Computed values

Calculations on Ca2In3Ge2 (Cmmm, no. 65) with r2SCAN yield a cell volume per atom of 25.3 A^3/atom.
When unstrained TiC (Fm-3m) is measured, the volume is 10.13 Å³/atom (diffraction). Calculations on rock-salt TiC (Fm-3m) (+0.75% uniaxial strain along [001]) with MEAM (force field) yield a cell volume per atom of 10.8 A^3/atom.
With r2SCAN + spin-orbit coupling, we obtain for hole carriers in UO2(H2AsO4)2·H2O (C2/c, no. 15) (remark: The holes are so heavy that they may hop rather than move in bands, which the calculation assumes) a S at carrier concentration 1e+18 cm⁻³ and T = 900 K of 770 μV/K, a S at carrier concentration 1e+19 cm⁻³ and T = 900 K of 572 μV/K, a S at carrier concentration 1e+20 cm⁻³ and T = 900 K of 373 μV/K and a S at carrier concentration 1e+21 cm⁻³ and T = 900 K of 172 μV/K.
Calculations on ScWB2 (Amm2) with PBEsol yield a cell volume per atom of 11.2 A^3/atom.
With r2SCAN, we obtain for a neutral N-site vacancy (V_N) in Mg2CrN3 (Cmc2_1, no. 36) (4a site (0, 0.37, 0.11), N-rich conditions) a formation energy before relaxation of 2.71 eV and a change in net magnetic moment of 1 μB.
Calculations on Sr2Cu2Zn3 (C2/m, no. 12) with r2SCAN yield a compression modulus of 52 GPa.
With PBEsol, we obtain for SrScZn2Ga2 (P-3m1) (on the lattice of SrYZn2Ga2) a D(E) averaged from about 0.2 eV below to about 0.2 eV above E_F of 0.438 states/eV per atom.
With r2SCAN, we obtain for HfMnP (Pnma, no. 62) a Hf atomic magnetic moment μ(Hf) of -0.15 μB, a Mn atomic magnetic moment μ(Mn) of 2.35 μB and a P atomic magnetic moment μ(P) of -0.03 μB.
With r2SCAN + spin-orbit coupling, we obtain for n-type conduction in K2Li(NH2)3 (P4_2/m, no. 84) a S at carrier concentration 1e+18 cm⁻³ and T = 300 K of -410 μV/K, a S at carrier concentration 1e+19 cm⁻³ and T = 300 K of -219 μV/K and a S at carrier concentration 1e+20 cm⁻³ and T = 300 K of -72 μV/K.
With r2SCAN+rVV10, we obtain for C8H18Cl4Si2 (P-1, no. 2) a mean force-constant self-term for Si of 365 N/m, a mean force-constant self-term for C of 765 N/m, a mean force-constant self-term for H of 222 N/m and a mean force-constant self-term for Cl of 107 N/m.
Calculations on Sr2Co2As2N (C2/m, no. 12) with r2SCAN yield a DOS at E_F of 0.39 per eV per atom.
Calculations on a S-on-In antisite defect (S_In) in InGaS3 (Cmc2_1, no. 36) with r2SCAN+rVV10 with HSE06 band edges yield a (0/1-) CTL above the VBM of 1.39 eV and a (0/1-) CTL below the CBM of 1.39 eV.
Calculations on Mo2Ga2C (P6_3/mmc, no. 194) (absolute temperature 600 K) with r2SCAN yield a third-order anharmonic force in classically sampled thermal configurations as a percent of the harmonic force of 22, a % of heat-carrying phonon scattering from 4ph processes of 16 and a wave-like tunneling share of κ_L in percent of 4.
With r2SCAN+U, we obtain for MnAl2GeO6 (R3, no. 146) a largest atom-resolved magnetic moment of 4.10 μB, a μ_0M of 0.00 T and an E(lowest non-FM order) − E(FM) of -4.4 meV per magnetic atom.
With r2SCAN, we obtain for BaPtCuGa5 (Imm2, no. 44) a perceptual lightness L* of 84, a CIELAB a* of 0.00, a b* of 3 and a C* (CIELAB color) of 3.
In experiments on BaTiO3 (Pm-3m), the volume is 13.14 Å³/atom (298 K, diffraction). With HSE06, we obtain for cubic barium titanate (Pm-3m, no. 221) a cell volume per atom of 12.6 A^3/atom.
Calculations on VOsSb3 (P-4c2, no. 116) with r2SCAN (remark: the magnetic order is undecided) yield a largest atom-resolved magnetic moment of 0.47 μB, a μ_0M of 0.00 T and an E(lowest non-FM order) − E(FM) of -0.9 meV per magnetic atom.
Calculations on O on F's site in tetragonal LaOF (P4/nmm) with DD-RSH-CAM (remark: further charges may be stable) yield a (0/1-) CTL above the VBM of 2.50 eV and a (0/1-) CTL below the CBM of 5.56 eV.
Calculations on a potassium chloride (110) (Fm-3m)/RbLaSe2(10-14) (R-3m) stack with r2SCAN+rVV10 yield an interfacial work of separation of 0.365 J m⁻², a smallest cross-interface atomic separation of 3.00 Å and an interfacial dipole of -0.247 eV.
Calculations on LiNpICl4 (C2/m, no. 12) with r2SCAN+U yield an energy above the ground-state hull of 124 meV/atom and a ρ of 3.41 g/cm^3.
Calculations on AgBe2Au3O8 (P2_1/m, no. 11) with r2SCAN+rVV10 yield a cell volume per atom of 12.0 A^3/atom.
With r2SCAN+rVV10, we obtain for NaAgZn2Br6 (C2/c) an Ag 4d orbital occupancy per atom of 9.9, an occupied Ag 4d band centre relative to the VBM of -1.96 eV, a Zn 3d orbital occupancy per atom of 10, an occupied Zn 3d band centre relative to the VBM of -6.38 eV, a Br 4p orbital occupancy per atom of 5.6 and an occupied Br 4p band centre relative to the VBM of -2.37 eV.
Calculations on a Te-site vacancy (V_Te) in Al2TeSe2 (I4_1md, no. 109) (at the allowed chemical potentials that minimize its formation energy) with r2SCAN+rVV10 with HSE06 band edges (remark: further charges may be stable) yield a formation energy (E_F = E_g/2) of 1.92 eV.
Calculations on a neutral Rh-site vacancy (V_Rh) in TaRhGe (Pnma, no. 62) (Rh-rich limit) with r2SCAN yield a ΔE_f of 1.93 eV.
With DD-RSH-CAM, we obtain for a H interstitial (H_i) in BaAu2O4 (I4_1/a, no. 88) a (1+/1-) CTL above the VBM of 2.77 eV and a (1+/1-) CTL below the CBM of 1.30 eV.
With HSE06, we obtain for RbKI2 (R-3m, no. 166) a calculated E_g (direct) of 4.96 eV, a calculated electronic band gap E_g with SOC included of 4.62 eV and a calculated minimum vertical band gap in the presence of SOC of 4.62 eV.
Calculations on Sr3CaMg (C2/m, no. 12) with r2SCAN yield a formation energy per atom of 0.00 eV atom⁻¹.
With HSE06, we obtain for a random substitutional alloy of CuInxGa1−xSe2 (x = 0.375) (I-42d, no. 122) a calculated band-gap energy of 1.10 eV.
With MACE-MPA-0 (machine-learned potential), we obtain for CdAg5 (F-43m, no. 216) (remark: without LO-TO splitting) an ω_max(Γ) of 236 cm-1.
With r2SCAN, we obtain for Mg2Au5Ga (I4/mmm, no. 139) a DOS at E_F of 0.26 per eV per atom.
With r2SCAN, we obtain for β-lanthanum pentaborate a single-axis rms displacement u_rms (La, 0 K) of 0.033 Å, a single-axis rms displacement u_rms (B, 0 K) of 0.051 Å and a single-axis rms displacement u_rms (O, 0 K) of 0.054 Å.
Calculations on K3Sc2MoO6 (C2/m, no. 12) with HSE06 yield a magnitude of the largest Mo magnetic moment within atomic spheres of 1.75 μB.